1. Mg2Sn2AsP3 (space group C2): r2SCAN+SOC intrinsic carrier density at 900 K 2.5e+15 cm^-3
2. NpCo2GeC (space group Cmcm): r2SCAN shortest Co–C distance 1.76 Å, shortest Co–Ge distance 2.39 Å, shortest Np–C distance 2.60 Å
3. C49 ZrSi2(001)/tetragonal BaTe2(100) interface: r2SCAN+rVV10 minimum distance across the interface d_min 2.69 Å, interfacial dipole -0.12 eV
4. monoclinic Se8TaTiZr2 (space group No. 12), Te_Se center (site 1 of 4), substituted fraction x = 1/16: HSE06+D3(BJ) near-Fermi-level density of states (DOS, window half-width ≈ 0.4 eV) 0.254 states/eV per atom
5. rhombohedral Ir8LaSr3 (space group No. 160): r2SCAN D(E_F) with spin-orbit interaction 0.97 per eV per atom
6. bcc Cs(100)/cubic BaZrO3(100) interface: r2SCAN+rVV10 (remark: this method failed a lab check: work of separation) W_sep 0.42 J m-2
7. monoclinic CrCsLiO4 (space group No. 14): HSE06 computed band gap 4.51 eV
8. Ba2Mg(BO3)2 (space group R-3m), K on Ba's site, in the growth that favours it most: r2SCAN with HSE06 band edges (remark: further charges may be stable) energy of formation for net charge 0 with the electron chemical potential at the VBM 1.05 eV, energy of formation for net charge -1 with the electron chemical potential at the VBM 1.99 eV
9. monoclinic CdC5ONH5Cl2 (space group No. 15): r2SCAN+rVV10 and r2SCAN Fröhlich coupling constant α for electrons 8.73, valence-band Fröhlich constant 7.04, mean longitudinal optical phonon energy 27 meV
10. BaIn2Bi (space group P4/mmm): r2SCAN+rVV10 Drude plasma energy ħΩ_p 5.25 eV, rms band velocity at the Fermi level 8.27 ×10⁵ m/s, ρ_0 × λ 15.7 ×10⁻¹⁶ Ω m², minimum plasma energy ħω_p 5.18 eV, plasma frequency along the direction where it is highest 5.38 eV, product of bulk resistivity and mean free path (ρ_0λ) along the optimal axis 14.8 ×10⁻¹⁶ Ω m²
11. monoclinic LaNdO4 (space group No. 8): r2SCAN E_form -3.11 eV per atom
12. monoclinic CoNi4O8 (space group No. 12): r2SCAN+U E_form -0.93 eV per atom
13. MoRu3 (space group P-6m2): r2SCAN average linear thermal expansivity at T = 300 K 7.2 10⁻⁶/K, average linear thermal expansion coefficient between 300 and 1000 K 7.6 10⁻⁶/K, coefficient of thermal expansion at 300 K in the full quasiharmonic approximation 7.5 10⁻⁶/K, electronic contribution to the CTE 0.1 10⁻⁶/K, Grüneisen parameter γ at 300 K 2.34, thermal pressure slope α_V·K_T at 300 K 6.7 MPa/K
14. tetragonal Al5Fe2Ti (space group No. 139): r2SCAN average formation energy E_f for a vacancy set 1.24 eV
15. La3AgSiS7 (space group P63), Al on Si's site, in the growth that favours it most: r2SCAN with HSE06 band edges energy of formation for net charge +1 with the electron chemical potential at the VBM 0.69 eV, energy of formation for net charge -1 with the electron chemical potential at the VBM 1.18 eV
16. triclinic Cu3NbO8Ta (space group No. 1): r2SCAN+U avg. Bader vol. (Cu) 9.7 Å3, avg. Bader vol. (Ta) 9.4 Å3, avg. Bader vol. (Nb) 9.4 Å3, avg. Bader vol. (O) 12.8 Å3
17. monoclinic AuHf2Pt (space group No. 11): r2SCAN modulus of rigidity (G) 52.4 GPa, Young's modulus 143 GPa, Poisson's ratio ν 0.36, crystal density 16.1 g/cm^3, bulk modulus B 170 GPa, universal elastic anisotropy index 4.4
18. rhombohedral MgNi2O6Ta (space group No. 146): CHGNet 0.3.0 (machine-learned potential) isotropic shear modulus μ (Hill approximation) 38.43 GPa, Hill Young's modulus E_H 102.3 GPa, single-crystal elastic constant C11 169.2 GPa, single-crystal elastic constant C12 81.79 GPa, single-crystal elastic constant C13 68.18 GPa, single-crystal elastic constant C33 138.8 GPa
19. K4BaNb5O15 (space group C2/m), (010) surface: r2SCAN surface energy 1.13 J m-2
20. cubic Mg6O8Zr (space group No. 225), Dy_Zr center: r2SCAN with HSE06 band edges (remark: further charges may be stable; The perfect crystal gains by a distortion that a defect or a carrier set off in another calculation, so it is probably unstable at 0 K, and these numbers are for the undistorted form) emission bandwidth at 300 K for electron capture by a center of charge 0 0.63 eV
21. tetragonal GaNa2Po4Tl (space group No. 82): HSE06+D3 magnetization M 0.00 μB/atom
22. monoclinic K3NpS6Sn2 (space group No. 12): r2SCAN+rVV10 principal component of the electric field gradient at the tin site -0.13 ×10²¹ V/m², asymmetry parameter η of the Sn EFG tensor 0.78
23. tetragonal Al2Co3Mn (space group No. 123): r2SCAN average volume per atom 11.5 A^3/atom
24. NaLiNi(PO4)F (space group P21/c): r2SCAN+U elastic stiffness constant C44 51.0 GPa, elastic stiffness constant C55 46.7 GPa, elastic stiffness constant C66 48.8 GPa, elastic stiffness constant C15 12.1 GPa, elastic stiffness constant C25 8.7 GPa, elastic stiffness constant C35 -1.8 GPa
25. monoclinic Bi2Sb2Sc2Te9 (space group No. 8), 2D slab, number of layers: 1: HSE06+D3(BJ) VBM depth below vacuum 5.43 eV
26. trigonal BaO6RuSb (space group No. 149), at 600 kelvin: r2SCAN lattice thermal conductivity 3.2 W/mK, lattice thermal conductivity κ_l in the absence of isotopic disorder 3.2 W/mK, lattice thermal conductivity including grain-boundary scattering (100 nm grains) 2.7 W/mK, lattice contribution to the thermal diffusivity 1.3 mm²/s, isochoric heat capacity per unit volume 2.48 MJ/(m³ K), specific-heat-weighted anharmonic phonon linewidth in percent of frequency 2.7
27. Sm3BeCrS7 (space group P63): r2SCAN avg. spin mag. moment per Cr (own + induced) 2.87 μ_B
28. GaN–amorphous CaZrO3 interface: r2SCAN with hybrid band edges (remark: a learned potential made the glass; this method failed a lab check: barrier for electrons) conduction band discontinuity (barrier for electrons) 1.67 eV
29. monoclinic Al3N4Y (space group No. 8), V_Y center: r2SCAN with HSE06 band edges (remark: further charges may be stable) emission linewidth at 300 K for hole capture by the -1 charge state 0.58 eV
30. orthorhombic Bi2Se2Te (space group No. 71): GAM average volume per atom 38.2 A^3/atom; vs experiment: Bi2Se2Te (R-3m): volume 29.43 Å³/atom (diffraction)
31. trigonal Cl6INb3Te (space group No. 156): r2SCAN+rVV10 modulus of rigidity (G) 14.1 GPa, Young's modulus 35.5 GPa, Poisson's ratio ν 0.26, crystal density 4.36 g/cm^3, bulk modulus B 19.6 GPa, universal elastic anisotropy index 7.2
32. Ba4Co6F19 (space group C2): r2SCAN+U energy above the convex hull 48 meV per atom, crystal density 5.00 g/cm^3